- Na3Mn2Br8 in C2/m: r²SCAN+U+rVV10 site-projected magnetic moment of Mn 4.31 μ_B
- VW8 in I4/mmm: r²SCAN zz component of the V electric-field-gradient tensor in its principal axis system -0.27 ×10²¹ V/m², V quadrupolar asymmetry parameter ηQ 0.00, unsigned quadrupole coupling constant (QCC) of V 0.335 MHz, frequency of the uppermost V NQR line 0.072 MHz
- quadruple perovskite SrCu₃Sn₄O₁₂, Cu 2p3/2 core level: HSE06 BE relative to the VBM 929.61 eV
- MgZrF6 in P4/mmm: PBEsol volume per atom 16.7 Å³ per atom
- (0001)-oriented BaSr₂MgSi₂O₈ surface in P3̄m1, top layer half a plane of BaO₂, then Si, from the bulk band edges: HSE06 surface ionization potential (IP) 6.65 eV
- AlₓGa₁₋ₓN (x = 0.125)/InₓGa₁₋ₓN (x = 0.125) heterostructure (substrate: GaN(101̄0)): HSE06 with spin–orbit coupling (remark: this method failed a lab check: barrier for holes) valence band discontinuity ΔEv (positive if higher in Al₀.₁₂₅Ga₀.₈₇₅N) -0.228 eV
- C₂₀H₂₀F₆PS₁₂ in P1: r²SCAN+rVV10 zz component of the P electric-field-gradient tensor in its principal axis system 0.39 ×10²¹ V/m², P quadrupolar asymmetry parameter ηQ 0.37
- Sr2Ag3InSb4 in P-4m2, 121Sb Mössbauer spectrum: r²SCAN+rVV10 mean isomer shift δ with respect to InSb -0.47 mm/s
- RaFeBr₄ in I4₁22: HSE06 calculated band-gap energy 3.54 eV
- Ag₃AuSe₂ in R32: HSE06 calculated band-gap energy 1.55 eV [lab value: Ag3AuSe2 (I4132): band gap 0.9 eV (powder, diffuse reflectance)]
- ScMgZrZn in P4mm: r²SCAN absorptive part of the interband relative permittivity at 3 eV 11, absorptive part of the interband relative permittivity at 5 eV 5.3
- ordered In₀.₅Ga₀.₅N in I4̄2d, In-site Ce: r²SCAN with HSE06 band edges (remark: further charges may be stable) ZPL (h⁺ capture at q = 0) 1.29 eV, Franck–Condon shift for hole capture at charge 0 0.29 eV, ⟨ħω⟩ (h⁺ capture, initial q = 0) 69 meV, lower limit of the Huang-Rhys parameter for hole capture at q = 0 4.2, ΔEb (classical, nonradiative hole capture, q = 0) 0.87 eV, vertical emission energy for radiative hole capture by the 0 state 1.00 eV
- Mo₁₂Al₃Si in Pmmm: r²SCAN ε1 at 633 nm 4.2, ε2 at 633 nm 32
- Y₃MgPd₂CuAl₂ in Amm2: r²SCAN average Bader volume of Y 16.1 Å^3, average Bader volume of Mg 8.1 Å^3, average Bader volume of Pd 30.8 Å^3, average Bader volume of Cu 28.4 Å^3, average Bader volume of Al 17.5 Å^3
- AgTlSSe in I2₁2₁2₁: PET-OMat-S (machine-learned potential) lowest optical phonon frequency at Γ (imaginary shown as negative) 31.28 cm^-1, average κL at 300 K 1.831 W/mK, orientation-averaged phonon thermal conductivity at 300 K for isotopically pure material 1.836 W/mK
- VGeO₄ in I4̄, under uniaxial strain of -3% in the [001] direction, other dimensions fixed: HSE06 magnetic moment 0.17 μ_B/atom